{"compound": "B-doped diamond (C) with a dopant concentration of 10^18.75 cm⁻³, annealed at 575 °C after growth at 1700 °C and a hydrogen pressure of 10^−3 bar", "method": "VASP (PBEsol with hybrid band edges)", "remark": "hydrogen from H2 or its compound with the anion, whichever gives it the lower chemical potential", "log₁₀ of the hole density in cm⁻³": 16.36, "log₁₀ of the solute saturation concentration in cm⁻³": 19.76, "μ − μ_sat [eV]": -0.690}
{"compound": "rutile germanium dioxide", "space_group": "P4_2/mnm", "system": "+1.5% biaxial strain parallel to (001), zero out-of-plane strain", "experiment": "unstrained GeO2 (rutile, P42/mnm): band gap = 4.68 eV (10 K, optical absorption)", "method": "PBE+D3(BJ)", "calculated electronic band gap [eV]": 0.85}
{"compound": "tetragonal IrCuAl2", "space_group": "P4/mmm", "method": "GGA-PBEsol", "ρ0λ averaged over transport directions [10⁻¹⁶ Ω m²]": 12.73, "basal-plane resistivity scaling figure of merit (ρ0λ) [10⁻¹⁶ Ω m²]": 17.09, "ρ0λ along c [10⁻¹⁶ Ω m²]": 8.432, "VRH Poisson's ratio": 0.302, "polycrystalline longitudinal elastic wave velocity vl [km s⁻¹]": 5.448, "transverse wave speed cT in a polycrystalline solid [km s⁻¹]": 2.899}
{"compound": "monoclinic MgZnBr4", "space_group": "C2/m", "system": "2D slab, 2-layer", "method": "PBE+D3(BJ)", "cleavage energy [J/m²]": 0.22}